First-principles data

CaAs2O6 [P-31m] by GGA-PBEsol -> volume 11.7 Å3/atom
Bi2Zn2Ba3Sb2 [#12] by r²SCAN+rVV10 -> volume 34.0 Å3/atom
ordered Sn0.25Ge0.75 [#156], -2% uniaxial strain along [11-20] by MACE-MPA-0 (machine-learned potential) -> volume 26.1 Å3/atom
La3Pt4P4 [Immm] by r²SCAN -> volume 19.7 Å3/atom
NbTa4VC6 [#156] by PET-MAD-S 1.6 (machine-learned potential) -> volume 10.8 Å3/atom
CoBiS [Pmn21], +1.5% biaxial strain in the (010) plane by r²SCAN -> volume 18.6 Å3/atom
scandium sesquioxide [#61], +3.6% biaxial strain in the (100) plane by rigid-ion Morse (force field) -> volume 12.1 Å3/atom [measured: unstrained Sc2O3 (Ia-3): volume = 11.89 Å³/atom (296 K, diffraction)]
AgZnGaAl2 [I4mm] by GGA-PBEsol -> volume 18.1 Å3/atom
Ge2Si3C2 [#160], at 6 GPa by r²SCAN+SOC -> volume 14.3 Å3/atom
CsSr2Nb3O10 [P4/mmm] by GGA-PBEsol -> volume 14.8 Å3/atom [measured: volume = 14.71 Å³/atom (diffraction)]
Ga2NiSb3 [#6] by r²SCAN+rVV10 -> volume 24.4 Å3/atom
BaZn2GeGa [#107] by SevenNet-0 (machine-learned potential) -> volume 22.5 Å3/atom
sulfur(VI) oxide [#14] by HSE06+D3(BJ) -> volume 13.3 Å3/atom [measured: volume = 13.78 Å³/atom (diffraction)]
CuCo3O [#221] by BEEF-vdW -> volume 10.9 Å3/atom
PtSr2O4 [#65] by HSE -> volume 16.7 Å3/atom
ordered Hf0.25Zr0.75P [#187], P-6m2 order with 20% unlike pairs by GGA-PBEsol -> volume 18.0 Å3/atom